Simulation summary

SnCaO3 (R-3) / HSE06 hybrid DFT / calculated smallest direct gap: 5.13 eV / calculated fundamental gap including spin–orbit effects: 4.85 eV / density: 5.14 g cm⁻³ / energy relative to competing phases: -10 meV/atom [observed: band gap 4.4 eV (powder, optical absorption); SnCaO3 (perovskite type, Pnma): density 5.572 g/cm³ (X-ray cell volume)]